Computed values

Task: estimate the r2SCAN result for the lithium yttrium rhodium silicide LiY4RhSi4 in No. 11.
Answer: volume 20.0 Å³ per atom

Task: estimate the MACE-MPA-0 (machine-learned potential) result for RuTiCN in No. 186.
Answer: volume 9.8 Å³ per atom

As measured, Nb3Au (Pm-3n) has a volume of 17.56 Å³/atom (diffraction).
Q: What does r2SCAN give for A15 Nb3Au?
A: The volume is 17.7 Å³ per atom.

Task: estimate the r2SCAN result for the scandium magnesium manganese phosphide Sc2MgMn3P3 in No. 38.
Answer: volume 15.4 Å³ per atom